{"compound": "BiAu3Ba", "space_group": "C2/m", "method": "r2SCAN+rVV10", "unscreened plasma energy of free electrons [eV]": 3.94, "least unscreened plasma energy over polarisations [eV]": 1.85, "lowest plasmon [eV]": 11.02, "plasmonic quality −ε1/ε2 at 633 nm": 0.27, "sunlight absorbed by an opaque piece [%]": 42, "daylight through a 10 nm film [%]": 33}
{"compound": "CrMg2Y3S8", "space_group": "R-3m", "method": "r2SCAN", "net moment [μB/atom]": 0.00}
{"compound": "ordered SnTe0.2S0.8", "space_group": "Cmc2_1", "system": "temperature: 300", "method": "derived from AMSET without the carriers' screening of phonons (r2SCAN's bands fitted to HSE06's, with spin-orbit coupling), and from the phonons' Boltzmann equation (r2SCAN+rVV10)", "peak figure of merit with holes at 600 K for the lattice scaled from 300 K": 0.55}
{"compound": "rutile SnO2", "space_group": "P42/mnm", "experiment": "shear modulus = 101.8 GPa (cassiterite (rutile structure), 298 K, isotropic average), Young's modulus = 233 GPa", "method": "r2SCAN", "shear modulus [GPa]": 99, "Young's modulus [GPa]": 256}
{"compound": "CeCuNTe", "space_group": "P4/nmm", "method": "r2SCAN shifted to the HSE06 gap", "theoretical onset above band gap [eV]": 0.05, "onset of direct absorption at 10 per μm [eV]": 1.13, "direct absorption at 589 nm [per μm]": 48, "efficiency of an ideal solar cell 0.5 μm thick by direct absorption [%]": 25.3}
{"compound": "MgZr5Sn3", "space_group": "P63/mcm", "method": "r2SCAN", "elastic constant (C11) [GPa]": 184, "elastic constant (C12) [GPa]": 91.3, "elastic constant (C13) [GPa]": 47.1, "elastic constant (C33) [GPa]": 210, "elastic constant (C44) [GPa]": 36.9}
{"compound": "Nb", "space_group": "Pm-3n", "experiment": "Nb (Im-3m): volume = 18.07 Å³/atom (diffraction)", "method": "AM05", "volume [Å³/atom]": 18.1}
{"compound": "Au3PtHf2", "space_group": "P4mm", "method": "r2SCAN", "interband ε2 (0.5 eV)": 12, "interband ε2 (0.75 eV)": 9.8, "interband ε2 (1 eV)": 13, "interband ε2 (1.25 eV)": 15, "interband ε2 (1.5 eV)": 13, "interband ε2 (2 eV)": 13}